First-principles data

## orthorhombic Sn2NiCa in Cmcm, orthorhombic
r²SCAN results
DOS at E_F with SOC: 0.33 per eV per atom

## tetragonal RuBa2O5 in P4/mmm, tetragonal
r²SCAN results
density of electronic states at ε_F: 0.12 per eV per atom

## tetragonal Mn5B2Si in I4/mcm, tetragonal
PBEsol+DMFT results
max. long-lived d moment (PM state): 1.090 μB
largest instantaneous d-shell magnetic moment: 2.168 μB
quasiparticle mass enhancement 1/Z: 2.307

## monoclinic Hf2UNa2Se6 in C2/m, monoclinic
r²SCAN+rVV10 results
magnetic moment: 0.31 μ_B/atom

## monoclinic Fe3B7O14 in Cc, monoclinic
r²SCAN+U results
energy separation between the spin-up and spin-down valence band maxima: 0.97 eV
CBM offset between the two spin channels: 2.34 eV

## tetragonal HfAg4F10 in I4/m, tetragonal
r²SCAN results
average QTAIM charge of Ag: 1.09 e
average QTAIM charge of Hf: 2.94 e
average QTAIM charge of F: -0.73 e

## U2Cu4Sb5 in I4/mmm
PET-OMat-S (machine-learned potential) results
volume per atom: 21.3 A^3/atom

## triclinic Ni9ZnO10 in P-1, triclinic
r²SCAN+U results
largest local moment: 1.67 μB
volume magnetization μ_0M: 0.13 T
magnetic energy difference ΔE = E_other − E_FM (lowest-energy other order): -96 meV per magnetic atom

## orthorhombic Sn2AlSc2 in Immm, orthorhombic
r²SCAN results
EFG tensor eigenvalue V_zz for Sc: -1.79 ×10²¹ V/m²
asymmetry parameter η of the Sc EFG tensor: 0.41
Sc NQCC (absolute value): 9.50 MHz
highest Sc NQR frequency: 2.00 MHz
EFG tensor eigenvalue V_zz for Al: 2.22 ×10²¹ V/m²
asymmetry parameter η of the Al EFG tensor: 0.59

## BaIrGe2 in Cmcm
r²SCAN results
density of electronic states at ε_F: 0.39 per eV per atom

## orthorhombic In5Pd6Ba3 in Immm, orthorhombic
r²SCAN results
shortest Pd–In distance: 2.75 angstrom
shortest Ba–Pd distance: 3.26 angstrom

## Ba2Ga3Si in P6/mmm, -2% biaxial strain in the (11-20) plane
GGA-PBEsol results
lowest zone-center optical phonon frequency (negative if imaginary): 62.16 cm^-1

## tetragonal Sn3AlPd4Sr2 in P-4m2, tetragonal
r²SCAN results
EFG tensor eigenvalue V_zz for Sr: 0.97 ×10²¹ V/m²
asymmetry parameter η of the Sr EFG tensor: 0.49
Sr NQCC (absolute value): 7.16 MHz
highest Sr NQR frequency: 1.17 MHz
EFG tensor eigenvalue V_zz for Al: -0.56 ×10²¹ V/m²
asymmetry parameter η of the Al EFG tensor: 0.00

## rhombohedral SnK2GeCl6 in R3, rhombohedral
r²SCAN + spin-orbit coupling results
energy separation of the spin-split valence bands: 0.00 meV
valence-band spin-splitting strength α_v: 0.15 eV Å
conduction-band split-off energy: 0.29 eV
CB spin splitting: 8 meV
conduction-band spin-splitting constant α: 0.19 eV Å

## tetragonal Ni4Fe3 in I4/mmm, tetragonal
r²SCAN results
imaginary part of the interband dielectric function at 0.5 eV: 24
imaginary part of the interband dielectric function at 0.75 eV: 26
imaginary part of the interband dielectric function at 1 eV: 30
imaginary part of the interband dielectric function at 1.25 eV: 35
imaginary part of the interband dielectric function at 1.5 eV: 28
imaginary part of the interband dielectric function at 2 eV: 25

## tetragonal Co4YSi2 in P42/mnm, tetragonal, (301) surface
r²SCAN results
work function Φ: 3.92 eV

## orthorhombic strontium plumbate in Pnma, orthorhombic
RPBE results
lattice constant a: 6.162 angstrom
unit cell dimension b: 8.565 angstrom
cell parameter along the c axis: 6.012 angstrom
experiment: a = 5.954 Å (powder, diffraction, on the paper's own axes)

## orthorhombic PtK2Te2 in Immm, orthorhombic
r²SCAN+rVV10 results
E_hull: 0.0 meV per atom
cohesive energy: 3.53 eV atom⁻¹
theoretical density: 5.53 g/cc
spin-orbit-corrected formation energy per atom: -0.908 eV atom⁻¹

## stannite copper cadmium tin sulfide in I-42m, tetragonal
HSE results
theoretical band gap: 1.07 eV
experiment: band gap 1.39 eV (tetragonal)

## orthorhombic lanthanum rhodate, F-on-O substitution, site 8d at 0.2 0.55 0.7, in the growth that favours it most
r²SCAN with HSE06 band edges results
remark: further charges may be stable
defect formation energy of the +1 charge state for E_F at the valence band edge: 0.15 eV
defect formation energy of the 0 charge state for E_F at the valence band edge: 1.73 eV

## Na4SnO3 in Cc, electrons
r²SCAN + spin-orbit coupling results
(PF/τ)_max (300 K): 7.2 ×10¹⁰ W/(m K² s)
(PF/τ)_max (600 K): 15 ×10¹⁰ W/(m K² s)
(PF/τ)_max (900 K): 23 ×10¹⁰ W/(m K² s)

## AgTaF6 in C2/m
r²SCAN results
volume per atom: 16.2 A^3/atom
experiment: AgTaF6 (P42/mcm): volume 14.98 Å³/atom (diffraction)

## orthorhombic SnSi2O6 in C222, orthorhombic, P2 order with 33% unlike pairs
GGA-PBEsol results
volume per atom: 16.0 A^3/atom

## rhombohedral Ge6SnTe8 in R-3, rhombohedral, +1.5% shear strain between [11-20] and [0001]
r²SCAN0 results
theoretical band gap: 0.89 eV